As measured, Ne (Fm-3m) has a band gap of 21.58 eV (at an unstated temperature, by optical transmission, on a film). We ran rVV10 on cubic neon (Ne) (Fm-3m) and found that its theoretical band gap is 11.62 eV.
We ran HSEsol on the (010) surface of KHO (P21/c) (3.9 Å film) and found that its surface electron affinity is 0.82 eV.
When rhombohedral BaNi2Ge (R-3m) is calculated with DFT (r2SCAN), the electrons per atom (filled shells, Ba 5p) is 6.0, the band centre from the Fermi level (filled shells, Ba 5p) is -13.95 eV, the electrons per atom (filled shells, Ni 3d) is 9.0, the band centre from the Fermi level (filled shells, Ni 3d) is -1.83 eV, the electrons per atom (filled shells, Ge 4s) is 1.5 and the band centre from the Fermi level (filled shells, Ge 4s) is -9.30 eV.
We ran r²SCAN shifted to the HSE06 gap on rhombohedral indium monosulfide (InS) (R-3m) and found that its theoretical onset above band gap is 0.79 eV, its onset of direct absorption at 10 per μm is 1.91 eV, its direct absorption at 589 nm is 22 per μm and its efficiency of an ideal solar cell 0.5 μm thick by direct absorption is 10.6 %.
When RbSi (P-62m) is calculated with DFT (r2SCAN), the lowest optical phonon at the zone centre (negative if imaginary) is 15.29 cm⁻¹, the mean electronic relative permittivity is 3.958 and the long-wavelength refractive index (mean over directions) is 1.990.
We ran HSEsol on a neutral O vacancy (site 2 of 4) in NaAuS2O8 (P21/c) (48-atom cell) (remark: doubtful) and found that its theoretical widest gap near the Fermi level is 3.071 eV.
We ran DFT (r2SCAN) on rhombohedral LaY2Ni9 (R-3m) and found that its plasma frequency is 2.50 eV, its rms Fermi velocity is 2.08 ×10⁵ m/s, its resistivity times mean free path is 19.2 ×10⁻¹⁶ Ω m², its lowest plasma frequency is 2.50 eV, its highest plasma frequency is 2.50 eV and its resistivity times mean free path along best axis is 19.1 ×10⁻¹⁶ Ω m².
When orthorhombic Mg3Ga2Al (Ibam) is calculated with DFT (r2SCAN), the nearest neighbours (Ga–Al) is 2.68 Å and the nearest neighbours (Mg–Ga) is 2.74 Å.
When monoclinic SnPbScI7 (Cm) is calculated with DFT (r2SCAN), the volume is 40.8 Å³/atom.
When monoclinic PuSbI6 (C2) is calculated with hybrid DFT (HSE06), the theoretical least direct gap is 2.64 eV.
When Sc3Zn5 (I4/mmm) is calculated with DFT (r2SCAN), the mean Bader charge (Sc) is 1.42 e and the mean Bader charge (Zn) is -0.85 e.
When tetragonal Ag4HfTe4 (I-42m) is calculated with r²SCAN and r²SCAN+rVV10 (remark: signs depend on the cell's orientation), the Pockels coefficient (r41) is 0.40 pm/V and the Pockels coefficient (r63) is -0.06 pm/V.
We ran DFT (r2SCAN) on LaInIrO6 (P-31c) and found that its gap slope with pressure is -2.6 meV/GPa, its theoretical gap slope with log volume is 0.33 eV, its theoretical least direct gap slope with log volume is 0.36 eV, its log moment slope with log volume is 0.11 and its hydrostatic bulk modulus is 124 GPa.
We ran PET-OMat-S (machine-learned potential) on rhombohedral ordered In0.5Al0.5N (R3m) (+1.6% biaxial strain in the (10-10) plane) and found that its energy relative to the unstrained cell is 6.324 meV/atom and its mean in-plane stress, positive in tension is 4.713 GPa.
We ran DD-RSH-CAM on H_i in monoclinic barium molybdate (BaMoO4) (P2_1/m) (remark: further charges may be stable) and found that its transition level above valence band (+1/0) is 5.11 eV, its transition level below conduction band (+1/0) is 2.45 eV, its transition level above valence band (0/-1) is 5.93 eV and its transition level below conduction band (0/-1) is 1.63 eV.
When orthorhombic HfBe (Cmcm) is calculated with DFT (r2SCAN), the magnetisation is 0.11 T and the spin polarisation at Fermi level is -28 %.
When trigonal ordered Hf0.75Zr0.25S1.25Te0.75 (P3m1) is calculated with DFT (r2SCAN), the density of states within about 0.4 eV of the Fermi level is 0.220 states/eV per atom.
We ran HSE06 with spin–orbit coupling on positive charge carriers (holes) in zinc silicate-III (Pnma) and found that its Seebeck coefficient at 600 K (doping 1e+18 per cm³) is 744 μV/K, its Seebeck coefficient at 600 K (doping 1e+19 per cm³) is 546 μV/K, its Seebeck coefficient at 600 K (doping 1e+20 per cm³) is 351 μV/K and its Seebeck coefficient at 600 K (doping 1e+21 per cm³) is 177 μV/K.
When tetragonal LiLaSbH (P4/nmm) is calculated with DFT (r2SCAN), the electron mass (in the ab plane) is 0.25 m_e and the electron mass (along c) is 26 m_e.
We ran r²SCAN+U on orthorhombic Ca3Co2O7 (Cmc2_1) and found that its Curie Weiss temperature is 53 K.
When monoclinic ordered In0.6Al0.4P0.2Sb0.8 (C2) (+3% biaxial strain in the (001) plane) is calculated with hybrid DFT (HSE06), the longest distance from Sb to its first shell of neighbours is 2.879 Å and the strain normal to the (001) plane is -2.319 %.
When the BiTi/HfO2 interface is calculated with DFT (r2SCAN) (remark: a learned potential made the glass; this method failed a lab check: effective work function on HfO₂), the effective work function is 3.707 eV.
Measurements on NbSn2 (Fddd) find a volume of 22.19 Å³/atom (diffraction). When orthorhombic NbSn2 (Fddd) is calculated with DFT-PBEsol, the volume is 21.9 Å³/atom.
We ran hybrid DFT (HSE06) on tetragonal CaCu2O4 (I4_1/a) and found that its theoretical least direct gap is 2.31 eV.
When N on O's site in amorphous MgAl2O4 (mean over sites, Fermi level at the valence band's top, against N2 molecules and O2 molecules) is calculated with hybrid DFT (HSE06) (remark: this method failed its lab check; a learned potential made the glass), the formation energy (charge +1) is 3.99 eV, the formation energy (charge 0) is 5.59 eV and the formation energy (charge -1) is 7.52 eV.
We ran DFT (r2SCAN) on orthorhombic LaMg2Ni (Cmcm) and found that its shear modulus is 17.6 GPa, its Young's modulus is 47.6 GPa, its Poisson ratio is 0.35, its density is 4.58 g/cm³, its hydrostatic bulk modulus is 53.3 GPa and its universal anisotropy index is 6.9.
We ran DFT (r2SCAN) on cubic ScNbRh6 (Fm-3m) and found that its bulk modulus is 240 GPa.
When tetragonal La2MgN2Cl2 (I4/mmm) is calculated with r²SCAN with spin–orbit coupling, the valence spin splitting is 0.00 meV, the valence spin splitting coefficient α is 0.00 eV Å, the conduction spin splitting is 0.00 meV and the conduction spin splitting coefficient α is 0.00 eV Å.
When the (11-20) surface of RbLiGeF6 (P312) (7.8 Å film) is calculated with DFT (r2SCAN), the surface energy is 0.68 J/m2.
We ran r²SCAN+U on tetragonal SrCeTi2O6 (I-42m) and found that its plasma frequency is 2.61 eV, its rms Fermi velocity is 3.95 ×10⁵ m/s, its resistivity times mean free path is 28.7 ×10⁻¹⁶ Ω m², its lowest plasma frequency is 2.47 eV, its highest plasma frequency is 2.87 eV and its resistivity times mean free path along best axis is 24.8 ×10⁻¹⁶ Ω m².
We ran DFT (r2SCAN) on monoclinic Pd4AgTe (P2_1/m) and found that its plasma frequency is 3.54 eV, its rms Fermi velocity is 4.19 ×10⁵ m/s, its resistivity times mean free path is 17.6 ×10⁻¹⁶ Ω m², its lowest plasma frequency is 2.98 eV, its highest plasma frequency is 3.84 eV and its resistivity times mean free path along best axis is 14.9 ×10⁻¹⁶ Ω m².
When trigonal TlMgUBr6 (P-31c) is calculated with r²SCAN+U, the formation energy is -1.57 eV/atom.